First-principles data

[r2SCAN+D3(BJ)-ATM] cesium iridium telluride (CsIrTe2) (R-3m), [0001] axis strained uniaxially by +1.5% (remark: without LO-TO splitting): highest phonon wavenumber at q = 0 (without LO–TO splitting) = 175 cm^-1
[r2SCAN+U] Ba2MnV2O8(OH) (P2_1/m) (remark: has imaginary modes; without LO-TO splitting): highest phonon wavenumber at q = 0 (without LO–TO splitting) = 3040 cm^-1
[r2SCAN meta-GGA] silver copper oxide (Ag2Cu2O3) (I4_1/amd) (remark: without LO-TO splitting): highest phonon wavenumber at q = 0 (without LO–TO splitting) = 640 cm^-1
[r2SCAN meta-GGA] IrSnTe4 (C2/m), +4.5% uniaxial strain along [001], other dimensions held (remark: without LO-TO splitting): highest phonon wavenumber at q = 0 (without LO–TO splitting) = 158 cm^-1
[r2SCAN meta-GGA] Ruddlesden-Popper Ba2ZrO4 (I4/mmm) (remark: without LO-TO splitting): highest phonon wavenumber at q = 0 (without LO–TO splitting) = 533 cm^-1
[HSE06 hybrid DFT] In4PBiSb2 (Amm2) (remark: without LO-TO splitting): highest phonon wavenumber at q = 0 (without LO–TO splitting) = 278 cm^-1
[HSE06 hybrid DFT] RbAgO2 (Pmmm), on the lattice of KAgO2 (remark: without LO-TO splitting): highest phonon wavenumber at q = 0 (without LO–TO splitting) = 618 cm^-1
[GGA-PBEsol] gold bismuth telluride (AuBiTe2) (R-3m) (remark: without LO-TO splitting): highest phonon wavenumber at q = 0 (without LO–TO splitting) = 123 cm^-1
[r2SCAN meta-GGA] LiCa3SbO6 (R-3c) (remark: without LO-TO splitting): highest phonon wavenumber at q = 0 (without LO–TO splitting) = 716 cm^-1
[DFT-LDA] rock-salt TaN (remark: without LO-TO splitting): highest phonon wavenumber at q = 0 (without LO–TO splitting) = 420 cm^-1
[r2SCAN meta-GGA] B5N2P2As (Imm2) (remark: without LO-TO splitting): highest phonon wavenumber at q = 0 (without LO–TO splitting) = 933 cm^-1
[GGA-PBEsol] ordered Na0.75Li0.25GaC (P-6m2) (remark: without LO-TO splitting): highest phonon wavenumber at q = 0 (without LO–TO splitting) = 723 cm^-1
[r2SCAN meta-GGA] gadolinium yttrium oxide (Gd3Y13O24) (C2) (remark: without LO-TO splitting): highest phonon wavenumber at q = 0 (without LO–TO splitting) = 588 cm^-1
[MACE-MPA-0 (machine-learned potential)] FeCo (Amm2) (remark: without LO-TO splitting): highest phonon wavenumber at q = 0 (without LO–TO splitting) = 215 cm^-1
[PET-OMat-S (machine-learned potential)] ScTiCu4In2 (P4/mmm) (remark: without LO-TO splitting): highest phonon wavenumber at q = 0 (without LO–TO splitting) = 242 cm^-1
[GGA-PBEsol] hafnium indium nitride (Hf2InN) (P6_3/mmc), ε_biax = +1% in the (11-20) plane (remark: without LO-TO splitting): highest phonon wavenumber at q = 0 (without LO–TO splitting) = 542 cm^-1
[rVV10] ordered TlGaS0.5Te1.5 (P3m1) (remark: without LO-TO splitting): highest phonon wavenumber at q = 0 (without LO–TO splitting) = 254 cm^-1
[MACE-MPA-0 (machine-learned potential)] intermetallic Ti2TaNi (P4/mmm) (remark: doubtful: it relaxed to a cell whose proportions differ from the given one's by over 8%; without LO-TO splitting): highest phonon wavenumber at q = 0 (without LO–TO splitting) = 229 cm^-1
[GGA-PBEsol] intermetallic WNi2 (Immm) (remark: without LO-TO splitting): highest phonon wavenumber at q = 0 (without LO–TO splitting) = 269 cm^-1
[GGA-PBEsol] intermetallic Ti6CoAu (I4/mmm) (remark: without LO-TO splitting): highest phonon wavenumber at q = 0 (without LO–TO splitting) = 291 cm^-1
[DFT-LDA] FeSi2 (Fm-3m) (remark: without LO-TO splitting): highest phonon wavenumber at q = 0 (without LO–TO splitting) = 333 cm^-1
[GGA-PBEsol] BaAlSiN3 (P2_1) (remark: without LO-TO splitting): highest phonon wavenumber at q = 0 (without LO–TO splitting) = 936 cm^-1
[GGA-PBEsol] SnSiO4 (Cmmm), +4.5% shear strain between [001] and [010] (remark: without LO-TO splitting): highest phonon wavenumber at q = 0 (without LO–TO splitting) = 827 cm^-1
[GGA-PBEsol] intermetallic TaW3Mo3Al (R3) (remark: without LO-TO splitting): highest phonon wavenumber at q = 0 (without LO–TO splitting) = 325 cm^-1
[r2SCAN+rVV10] AsS5F (P1) (remark: has imaginary modes; without LO-TO splitting): highest phonon wavenumber at q = 0 (without LO–TO splitting) = 555 cm^-1
[GGA-PBEsol] rubidium hafnium bromide (Rb2HfBr6) (I4/m) (remark: without LO-TO splitting): highest phonon wavenumber at q = 0 (without LO–TO splitting) = 201 cm^-1
[GGA-PBEsol] intermetallic Ir2NiCu2Al5 (Amm2) (remark: without LO-TO splitting): highest phonon wavenumber at q = 0 (without LO–TO splitting) = 364 cm^-1
[PET-OMat-S (machine-learned potential)] zirconium chromium aluminum carbide (ZrCr3Al2C2) (P3m1) (remark: without LO-TO splitting): highest phonon wavenumber at q = 0 (without LO–TO splitting) = 634 cm^-1
[GGA-PBEsol] ordered ZnSn0.5Ge0.5P2 (I-4), [100], [001] shear strain component = +3.6% (remark: without LO-TO splitting): highest phonon wavenumber at q = 0 (without LO–TO splitting) = 368 cm^-1
[HSE06 hybrid DFT] LuCoIrGe2 (I-4m2), -0.75% biaxial strain in the (001) plane (remark: without LO-TO splitting): highest phonon wavenumber at q = 0 (without LO–TO splitting) = 306 cm^-1
[HSE06 hybrid DFT] L1₂-ordered Pd3Ag, ε_biax = -2.25% in the (001) plane, all other strains zero (remark: without LO-TO splitting): highest phonon wavenumber at q = 0 (without LO–TO splitting) = 233 cm^-1
[r2SCAN meta-GGA] Ca2CuO3 (Immm), +0.5% uniaxial strain along [001] (remark: without LO-TO splitting): highest phonon wavenumber at q = 0 (without LO–TO splitting) = 666 cm^-1; vs measured: unstrained Ca2CuO3 (Immm): highest zone-centre phonon 670 cm⁻¹ (powder, FTIR transmission)